First-principles data

RbCdBr3 (Pnma)
functional: r2SCAN+rVV10
formation energy from the elements: -1.5 eV atom⁻¹
experiment: formation enthalpy -727 kJ/mol (by solution calorimetry)

Zr0.875Ce0.125O2 (P21/c), random alloy
functional: r²SCAN
formation energy from the elements: -3.7 eV atom⁻¹

Sr0.5Ba1.5Ti6O13 (C2/m), random alloy
functional: r2SCAN+U
formation energy from the elements: -3.3 eV atom⁻¹

Mg4RhAu2Ag (R-3m)
functional: LDA
remark: doubtful: it includes the strain energy of another functional's geometry
formation energy from the elements: -0.5 eV atom⁻¹

LaYCd2 (Fm-3m)
functional: r²SCAN
formation energy from the elements: -0.4 eV atom⁻¹

SrPd12Si6 (R-3m)
functional: r²SCAN
formation energy from the elements: -0.7 eV atom⁻¹

Ba8Ga2Sn (C2/m)
functional: r²SCAN
formation energy from the elements: -0.4 eV atom⁻¹

CrMnP (P-62m)
functional: r²SCAN
formation energy from the elements: -0.5 eV atom⁻¹

CaLaMnNbO6 (Pc)
functional: r2SCAN+U
formation energy from the elements: -3.1 eV atom⁻¹

PuSn2 (I4_1/amd)
functional: r²SCAN
formation energy from the elements: -0.5 eV atom⁻¹

Sb2F7 (P2_1/m)
functional: r2SCAN+rVV10
formation energy from the elements: -2.5 eV atom⁻¹

La2AgAu3 (Fmmm)
functional: r²SCAN
formation energy from the elements: -0.8 eV atom⁻¹

Ta3Te4 (P6_3/m)
functional: GGA-PBEsol
formation energy from the elements: -0.3 eV atom⁻¹

Y2ScGe2 (Immm)
functional: r²SCAN
formation energy from the elements: -0.9 eV atom⁻¹

LiCuMn2O6 (Cm)
functional: r2SCAN+U
formation energy from the elements: -1.6 eV atom⁻¹

Ag8CoSn3Te4S8 (Fmm2)
functional: r2SCAN+rVV10
formation energy from the elements: -0.2 eV atom⁻¹

Mg2NiRh2PdZn2 (P-4m2)
functional: r²SCAN
formation energy from the elements: -0.5 eV atom⁻¹

Pu2RuOsB8 (Amm2)
functional: GGA-PBEsol
remark: not the ground state
formation energy from the elements: -0.6 eV atom⁻¹

CuSc2O3(TeO3) (P-1)
functional: r2SCAN+rVV10
formation energy from the elements: -2.4 eV atom⁻¹

KLiTlSb (R3m)
functional: r²SCAN
formation energy from the elements: -0.5 eV atom⁻¹

Ca2In5Bi (Pbam)
functional: r²SCAN
formation energy from the elements: -0.4 eV atom⁻¹

Ca2Rh2Si (C2/c)
functional: r²SCAN
formation energy from the elements: -0.8 eV atom⁻¹

Ra2GaPS5 (Pnma), no spin
functional: r2SCAN+rVV10
formation energy from the elements: -1.4 eV atom⁻¹

NdCrB4 (Pbam)
functional: r²SCAN
formation energy from the elements: -0.6 eV atom⁻¹

La5YSn3 (P6_3/mcm)
functional: r²SCAN
formation energy from the elements: -0.7 eV atom⁻¹

NpOsSi (Pnma)
functional: r²SCAN
formation energy from the elements: -0.6 eV atom⁻¹

antifluorite Na2O
functional: r²SCAN
formation energy from the elements: -1.4 eV atom⁻¹
experiment: formation enthalpy -414.22 kJ/mol (298.15 K)

Y4P3 (R-3m)
functional: r²SCAN
formation energy from the elements: -1.6 eV atom⁻¹

SrFe2P4 (I4/mmm)
functional: r²SCAN
formation energy from the elements: -0.6 eV atom⁻¹

VFeNiGa (I-4m2)
functional: r²SCAN
formation energy from the elements: -0.2 eV atom⁻¹

Ag4MgF6 (P4/mnc)
functional: r²SCAN
formation energy from the elements: -1.8 eV atom⁻¹

YCuAu (P-6m2)
functional: r²SCAN
formation energy from the elements: -0.6 eV atom⁻¹